We ran r²SCAN on orthorhombic cesium aluminum hydride and found that its maximum phonon frequency is 1807 cm-1, its maximum ω$_{LO}$(Γ) is 1807 cm-1, its mean phonon frequency is 679 cm-1, its Debye temperature from the mean phonon frequency is 1302 K, its maximum phonon gap is 833 cm-1 and its zero-point vibrational energy is 126.2 meV per atom.

We ran r²SCAN+rVV10 on stibnite antimony trisulfide and found that its maximum phonon frequency is 345 cm-1, its maximum ω$_{LO}$(Γ) is 345 cm-1, its mean phonon frequency is 170 cm-1, its Debye temperature from the mean phonon frequency is 326 K, its maximum phonon gap is 0 cm-1 and its zero-point vibrational energy is 31.6 meV per atom. When it is measured, the Debye temperature is 310 K (orthorhombic).

When cesium chromate (space group Pnma, no. 62) is calculated with r²SCAN, the maximum phonon frequency is 961 cm-1, the maximum ω$_{LO}$(Γ) is 961 cm-1, the mean phonon frequency is 311 cm-1, the Debye temperature from the mean phonon frequency is 597 K, the maximum phonon gap is 490 cm-1 and the zero-point vibrational energy is 57.9 meV per atom.

When CsAg$_2$I$_3$ (space group Pnma, no. 62) is calculated with r²SCAN+rVV10, the maximum phonon frequency is 149 cm-1, the maximum ω$_{LO}$(Γ) is 149 cm-1, the mean phonon frequency is 67 cm-1, the Debye temperature from the mean phonon frequency is 129 K, the maximum phonon gap is 6 cm-1 and the zero-point vibrational energy is 12.5 meV per atom.

We ran r²SCAN+rVV10 on Na$_4$HgP$_2$ (space group R-3m, no. 166) and found that its maximum phonon frequency is 377 cm-1, its maximum ω$_{LO}$(Γ) is 377 cm-1, its mean phonon frequency is 158 cm-1, its Debye temperature from the mean phonon frequency is 303 K, its maximum phonon gap is 76 cm-1 and its zero-point vibrational energy is 29.3 meV per atom.

When CaCrTeO$_6$ (space group P-31c, no. 163) is calculated with r²SCAN, the maximum phonon frequency is 744 cm-1, the maximum ω$_{LO}$(Γ) is 741 cm-1, the mean phonon frequency is 398 cm-1, the Debye temperature from the mean phonon frequency is 763 K, the maximum phonon gap is 25 cm-1 and the zero-point vibrational energy is 73.9 meV per atom.

We ran r²SCAN+rVV10 on Ba$_5$Sb$_2$O$_2$ (space group P4/mmm, no. 123) and found that its maximum phonon frequency is 359 cm-1, its mean phonon frequency is 119 cm-1, its Debye temperature from the mean phonon frequency is 228 K, its maximum phonon gap is 20 cm-1, its zero-point vibrational energy is 22.1 meV per atom and its mass-specific isochoric heat capacity at 298 K is 0.224 J g⁻¹ K⁻¹.

We ran r²SCAN+rVV10 on WMoTe2Se2 (space group P-6m2) and found that its maximum phonon frequency is 297 cm-1, its mean phonon frequency is 173 cm-1, its Debye temperature from the mean phonon frequency is 332 K, its maximum phonon gap is 0 cm-1, its zero-point vibrational energy is 32.2 meV per atom and its mass-specific isochoric heat capacity at 298 K is 0.202 J g⁻¹ K⁻¹.

We ran r²SCAN on α-La$_2$W$_2$O$_9$ and found that its maximum phonon frequency is 922 cm-1, its maximum ω$_{LO}$(Γ) is 921 cm-1, its mean phonon frequency is 357 cm-1, its Debye temperature from the mean phonon frequency is 685 K, its maximum phonon gap is 40 cm-1 and its zero-point vibrational energy is 66.4 meV per atom.

We ran r²SCAN on ScAu3 (space group Pmmn) and found that its maximum phonon frequency is 214 cm-1, its mean phonon frequency is 112 cm-1, its Debye temperature from the mean phonon frequency is 214 K, its maximum phonon gap is 60 cm-1, its zero-point vibrational energy is 20.8 meV per atom and its mass-specific isochoric heat capacity at 298 K is 0.152 J g⁻¹ K⁻¹.

When BaCo3V2O8(OH)2 (space group R-3m) is calculated with r²SCAN+U (remark: has imaginary modes), the maximum phonon frequency is 3224 cm-1 and the maximum ω$_{LO}$(Γ) is 3224 cm-1.

We ran r²SCAN on Ba3Lu4O9 (space group R3) and found that its maximum phonon frequency is 685 cm-1, its mean phonon frequency is 257 cm-1, its Debye temperature from the mean phonon frequency is 492 K, its maximum phonon gap is 0 cm-1, its zero-point vibrational energy is 47.7 meV per atom and its mass-specific isochoric heat capacity at 298 K is 0.271 J g⁻¹ K⁻¹.

We ran r²SCAN on SnP$_3$O$_9$ (space group P-6c2, no. 188) (remark: has imaginary modes; may be too low, without LO-TO splitting) and found that its maximum phonon frequency is 1190 cm-1.

We ran r²SCAN+rVV10 on Mg$_2$TeSe (space group I-42d, no. 122) and found that its maximum phonon frequency is 320 cm-1, its maximum ω$_{LO}$(Γ) is 320 cm-1, its mean phonon frequency is 176 cm-1, its Debye temperature from the mean phonon frequency is 338 K, its maximum phonon gap is 81 cm-1 and its zero-point vibrational energy is 32.7 meV per atom.

When LiMgPO4 (space group Pnma) is calculated with r²SCAN, the maximum phonon frequency is 1191 cm-1, the maximum ω$_{LO}$(Γ) is 1191 cm-1, the mean phonon frequency is 485 cm-1, the Debye temperature from the mean phonon frequency is 931 K, the maximum phonon gap is 276 cm-1 and the zero-point vibrational energy is 90.3 meV per atom.

We ran r²SCAN on LaNi2As2 (space group P4/nmm) and found that its maximum phonon frequency is 247 cm-1, its mean phonon frequency is 152 cm-1, its Debye temperature from the mean phonon frequency is 292 K, its maximum phonon gap is 0 cm-1, its zero-point vibrational energy is 28.3 meV per atom and its mass-specific isochoric heat capacity at 298 K is 0.292 J g⁻¹ K⁻¹. As measured, LaNi2As2 (ThCr2Si2-type tetragonal, I4/mmm) has a Debye temperature of 256 K (ceramic, calorimetric, specific heat).